DFT results

formula; space group; system; experimental value; functional; remark; result
MgGeIrO6; P-31c; -; -; r²SCAN; -; "per-atom electron population of the occupied O(2p) states 4.9; occupied O 2p band centre relative to the VBM -3.38 eV"
PbFeO(BO3); Pnma; at 300 K; -; r2SCAN+U; -; "lattice thermal conductivity along the a axis within a single 100 nm grain 1.6 W/mK; b-axis lattice thermal conductivity of a single 100 nm grain 3.0 W/mK; c-axis lattice thermal conductivity of a single 100 nm grain 2.0 W/mK"
CdZnSe2; P3m1; hole self-trapping; -; r2SCAN+rVV10; no self-trapped carrier was found; stabilisation energy of the self-trapped state 0.00 eV
CsRb3K2As2; P3m1; -; -; r2SCAN+rVV10; -; "K–As nearest-neighbor distance 3.38 Å; Rb–As nearest-neighbor distance 3.57 Å; nearest-neighbour spacing d(Rb–Rb) 3.64 Å; Cs–Rb nearest-neighbor distance 3.65 Å"
silicon(IV) oxide (SiO2); C2221; +3.6% shear strain between [100] and [010]; "unstrained SiO2 (quartz, P3121): refractive index = 1.5442 (at 589 nm, 293 K); unstrained SiO2 (α-quartz, P3121): exciton binding energy = 0.6 eV (single crystal, approximate, absorption edge minus first exciton peak)"; HSE06+BSE; -; "lowest direct exciton binding energy 1.291 eV; 589 nm refractive index with excitonic contributions included 1.542"
Lu3NbO7; P-1; electrons; -; r2SCAN+SOC; -; "S (300 K, doping 1e+18 cm⁻³) -655 uV/K; S (300 K, doping 1e+19 cm⁻³) -457 uV/K; S (300 K, doping 1e+20 cm⁻³) -260 uV/K; S (300 K, doping 1e+21 cm⁻³) -81 uV/K"
C6H12N2S4; P-1; at 2 GPa; -; LDA; -; V/N 8.8 Å³/atom
IrSbS; Pbca; -; -; r²SCAN; -; "electron density-of-states effective mass 1.9 m₀; effective density of states in the conduction band at room temperature 6.6e+19 cm^-3; energy difference between the first and second conduction bands 0.00 eV; hole eff. mass 0.99 m₀; hole density-of-states effective mass 1.0 m₀; 300 K effective density of valence-band states NV 2.7e+19 cm^-3"
scheelite-type lithium scandium tetrafluoride; -; -; -; GGA-PBEsol; -; calculated E_gap 6.38 eV
Hf2Zr3Co2; C2/m; -; -; r²SCAN; -; elastic tensor component C46 0.2 GPa
MnRuIrAl; F-43m; -; -; r²SCAN; -; "wavelength of the dip in R(λ) 410 nm; reflectance at the dip 50 %"
SnPtS2Te2; P2/m; -3.6% uniaxial strain along [100], other dimensions held; -; HSE12s; -; calculated smallest direct gap 0.403 eV
15R-zinc monosulfide; -; +1.5% uniaxial strain along [0001]; unstrained ZnS (phase not stated): electron mass = 0.28 m_e (at Γ); HSE; -; CBM effective mass 0.20 m₀
cadmium monosulfide (CdS); P3121; -; CdS (F-43m): volume = 24.81 Å³/atom (diffraction); r²SCAN; -; V/N 21.7 Å³/atom
PtSi2; Pnnm; on the lattice of PtGe2; -; HSE; -; K0 94 GPa
AgPtB; P-3m1; -3% uniaxial strain along [11-20], other dimensions held; -; r²SCAN; -; "mean distance to the closest neighbouring atom 2.218 Å; minimum distance from Pt to its nearest neighbors 2.154 Å; distance from platinum to the furthest atom in its first coordination sphere 2.194 Å"
hafnon (hafnium(IV) silicate); -; La_Hf-P_Si complex; -; HSE; -; "(+/0) thermodynamic transition level above the valence band edge 0.09 eV; (+/0) thermodynamic transition level below the conduction band edge 7.15 eV; (0/2−) thermodynamic transition level above the valence band edge 5.93 eV; (0/2−) thermodynamic transition level below the conduction band edge 1.31 eV"
NiPd3Cu12; P4/mmm; -; -; r²SCAN; -; "nearest-neighbour spacing d(Cu–Cu) 2.49 Å; Ni–Cu nearest-neighbor distance 2.49 Å; Pd–Cu nearest-neighbor distance 2.58 Å"
titanium(IV) oxide (TiO2); Pnma; -; "TiO2 (phase not stated): cohesive energy = 6.45 eV per atom (heats of formation); TiO2 (rutile, P42/mnm): density = 4.26 g/cm³ (specific gravity)"; r²SCAN; -; "ΔE_hull 67 meV atom⁻¹; E_coh 6.71 eV atom⁻¹; crystal density 2.70 g cm⁻³"
Zn6SSe4Te; P3m1; -; -; r2SCAN+rVV10; -; hole eff. mass (directional harmonic avg.) 0.325 m₀
NbNi2Ir; Cmcm; -; -; r²SCAN; -; "Ni–Ir nearest-neighbor distance 2.56 Å; Nb–Ni nearest-neighbor distance 2.62 Å"
Sr2BiScO6; P21/c; V_Sc defect, in the growth that favours it most; -; r2SCAN with HSE06 band edges; -; "E_form at the VBM (q = +3) 2.19 eV; E_form at the VBM (q = +2) 2.73 eV; E_form at the VBM (q = +1) 3.79 eV; E_form at the VBM (q = 0) 5.32 eV; E_form at the VBM (q = -3) 10.07 eV"
LuOsSi3; I4mm; -; -; optPBE-vdW; -; lowest optical phonon frequency at Γ (imaginary shown as negative) 84.55 cm⁻¹
rutile-type iron difluoride; -; -; -; revPBE+D3; D3 may have made this false; calculated smallest direct gap 0.54 eV
PbZnSSe; P63mc; at 1 GPa; -; HSE; -; calculated smallest direct gap 2.160 eV
Zr4CoCu; Cmmm; -; -; HSE; -; DOS near EF (about ±0.2 eV) 0.466 states/eV per atom
niobium(III) nitride (NbN); I41md; (101)-oriented surface, top layer N, then Nb, from the bulk band edges; -; HSE; -; CBM depth below vacuum 3.80 eV
Co4Ru3; I4/mmm; (107)-oriented surface; -; r²SCAN; -; vacuum work function 4.99 eV
lanthanum nickel dicarbide (LaNiC2); Amm2; -; -; r²SCAN; -; "L* 67; CIE a* 2; b* value -1; chroma C* 2"
samarium oxide fluoride (SmOF); R-3m; at 600 K; -; r²SCAN; -; "frequency ω at which the normalized cumulative κL of 100 nm grains reaches 50% 88 cm⁻¹; frequency ω at which the normalized cumulative κL of 100 nm grains reaches 90% 230 cm⁻¹"
Mn3CrO6; R-3; -; -; r2SCAN+U; -; "root mean square atomic displacement (Mn, ∥ c, 298 K) 0.067 Å; rms displacement of Mn perpendicular to c at 298 K 0.067 Å; root mean square atomic displacement (Cr, ∥ c, 298 K) 0.057 Å; rms displacement of Cr perpendicular to c at 298 K 0.054 Å; root mean square atomic displacement (O, ∥ c, 298 K) 0.070 Å; rms displacement of O perpendicular to c at 298 K 0.072 Å"
NbO-type tungsten mononitride; -; -; -; r²SCAN; -; "temperature coefficient of resistance (TCR) at room temperature 0.39 % per K; electrical resistivity at 77 K 2.8 uOhm cm; 8 nm wire resistivity at room temperature along the best of three axes 35 uOhm cm; current-weighted electron mean free path at room temperature 6.5 nm; Drude lifetime τD at room temperature 8.4 fs; κel at room temperature from the Wiedemann–Franz relation 38 W/mK"